Computed values

Calculations on zinc-blende CdSe with r2SCAN+rVV10 yield a mean linear thermal expansion at 300 K of 2.9 ppm/K, a mean linear thermal expansion from 300 to 1000 K of 3.2 ppm/K, a fully quasi harmonic thermal expansion at 300 K of 3.0 ppm/K, a mean Gruneisen parameter at 300 K of 0.33, a thermal pressure at 300 K of 0.47 MPa/K and a zero point swelling of 0.29 % of volume. Experiment gives CdSe (P63mc) a linear thermal expansion coefficient of 3.8 10⁻⁶/K (300 K).
Calculations on intermetallic MgHfGa$_{6}$ (P4/mmm) with r²SCAN yield a volume of 17 Å³/atom.
Calculations on intermetallic Sr$_{2}$AgTl (P2$_{1}$/m) with PET-OMat-S (machine-learned potential) (remark: doubtful: it relaxed to a cell whose proportions differ from the given one's by over 8%) yield a lowest optical phonon at the zone centre (negative if imaginary) of 35.33 cm⁻¹.
With r2SCAN+SOC, we obtain for SrCd$_{2}$As$_{2}$ (strontium cadmium arsenide) (P$\bar{3}$m1) (remark: The undoped crystal's own electrons and holes change the coefficient by 10 μV/K or more up to 10¹⁸ per cm³ at 900 K, and the second set's often at heavier doping and lower temperature too. Those values hang on the gap, and on giving electrons and holes the same relaxation time. r2SCAN usually makes a gap too narrow. HSE06 gives these bands a gap of 0.84 eV) a undoped carriers of each sign (600 K) of 1.8e+16 per cm³ and a undoped carriers of each sign (900 K) of 3.8e+17 per cm³.
With r²SCAN, we obtain for Ti5As2S (Pbam) an interband ε2 (3 eV) of 11 and an interband ε2 (5 eV) of 8.5.
Calculations on Fe2Cr2As2O9 (Pbam) with r2SCAN+U yield a largest atomic moment of 3.70 μB, a magnetisation of 0.00 T and a lead of parallel spins over the best other order of -140 meV per magnetic atom.
With HSE12, we obtain for ordered Ge$_{0.75}$Si$_{0.25}$ (R3m) (-1% biaxial strain in the (0001) plane) a calculated smallest direct gap of 1.565 eV, an energy relative to the unstrained cell of 3.082 meV/atom and a mean in-plane stress, positive in tension of -2.166 GPa.
Calculations on electrons in InGa7N8 (Cm) with HSE06+SOC yield a Seebeck coefficient at 300 K (doping 1e+18 per cm³) of -280 μV/K, a Seebeck coefficient at 300 K (doping 1e+19 per cm³) of -111 μV/K and a Seebeck coefficient at 300 K (doping 1e+20 per cm³) of -29 μV/K.
Calculations on Ca$_{2}$NiN$_{2}$ (calcium nickel nitride) (I4/mmm) (+1.2% shear strain between [001] and [110]) with HSEsol yield a calculated band gap of 2.3 eV.
With r²SCAN, we obtain for NbVB$_{4}$ (niobium vanadium boride) (P6/mmm) a bulk modulus of 295 GPa.
Calculations on a Cr-for-In substitution (Cr$_{In}$) in Ca$_{3}$InP$_{3}$ (calcium indium phosphide) (Pnma) with HSE yield a transition level above valence band (+1/0) of 0.24 eV, a transition level below conduction band (+1/0) of 1.44 eV, a transition level above valence band (0/-1) of 0.61 eV, a transition level below conduction band (0/-1) of 1.06 eV, a transition level above valence band (-1/-2) of 1.35 eV and a transition level below conduction band (-1/-2) of 0.32 eV.
With DD-RSH-CAM, we obtain for a W self-interstitial (W$_{i}$) in 2H-WSe$_{2}$ a transition level above valence band (-1/-2) of 1.36 eV and a transition level below conduction band (-1/-2) of 0.16 eV.
Calculations on intermetallic MgNi$_{3}$In$_{2}$ (P6/mmm) with r²SCAN yield a states at the Fermi level per eV per atom of its element (Ni 3d) of 0.46, a states at the Fermi level per eV per atom of its element (In 5s) of 0.037 and a states at the Fermi level per eV per atom of its element (In 5p) of 0.42.
With r²SCAN, we obtain for Y(SeO$_{3}$)$_{2}$ (P2$_{1}$/c) (remark: without LO-TO splitting) a highest zone-center phonon of 845 cm-1.
With r²SCAN, we obtain for intermetallic CuAu$_{8}$Sn$_{2}$ (Immm) an interband ε2 (3 eV) of 8.0 and an interband ε2 (5 eV) of 5.1.
With r²SCAN, we obtain for intermetallic SrPd$_{3}$AuIn (P$\bar{6}$m2) a plasma frequency of 4.65 eV, a rms Fermi velocity of 7.33 ×10⁵ m/s, a resistivity times mean free path of 17.7 ×10⁻¹⁶ Ω m², a lowest plasma frequency of 3.37 eV, a highest plasma frequency of 6.50 eV and a resistivity times mean free path along best axis of 10.3 ×10⁻¹⁶ Ω m².
Calculations on β-BiNbO$_{4}$ with r²SCAN yield a static dielectric constant of 46. In experiments on BiNbO4 (Pnna), the static permittivity is 42 (with 0.75 wt% of V₂O₅ added, by microwave dielectric measurement, on a polycrystal over 94% dense).
Calculations on Ag$_{12}$Ti$_{5}$SnS$_{18}$ (silver titanium tin sulfide) (P1) with r2SCAN+rVV10 yield a shear modulus of 20 GPa and a Young's modulus of 54 GPa.
With r2SCAN+rVV10 shifted to the HSE06 gap, we obtain for Tl2LaHoS4 (P2/m) (remark: 4f levels left out) a calculated onset above band gap of 0.98 eV, an onset of direct absorption at 10 per μm of 3.73 eV, a direct absorption at 589 nm of 0.00 per μm and an efficiency of an ideal solar cell 0.5 μm thick by direct absorption of 3.2 %.
Calculations on the (100) surface of AuAg5Zn6 (C2/m) (6.8 Å film) with PET-MAD-S 1.6 (machine-learned potential) (remark: doubtful) yield a surface energy of 0.9 J/m2.
Calculations on SmRh$_{4}$B$_{4}$ (samarium rhodium boride) (P4$_{2}$/nmc) with r²SCAN yield a highest mode slope of 6.1 cm-1/GPa, a highest mode Gruneisen parameter of 1.99, a least Gruneisen parameter of modes from 50 cm-1 of 0.5 and a bulk modulus of 240 GPa.
Calculations on CoRu (Pmma) with r²SCAN yield a quadrupole coupling size (Ru) of 17.4 MHz and a highest NQR line (Ru) of 5.06 MHz.
Calculations on positive charge carriers (holes) in Li$_{2}$Sb (lithium antimonide) (P$\bar{6}$2c) with HSE06+SOC yield a Seebeck coefficient at 900 K (doping 1e+18 per cm³) of 10 μV/K, a Seebeck coefficient at 900 K (doping 1e+19 per cm³) of 10 μV/K, a Seebeck coefficient at 900 K (doping 1e+20 per cm³) of 9 μV/K and a Seebeck coefficient at 900 K (doping 1e+21 per cm³) of 0 μV/K.
Calculations on a (110) film of HfZr2Ag (about 9 Å thick) with HSE yield a density of states within about 0.2 eV of the Fermi level of 0.849 states/eV per atom.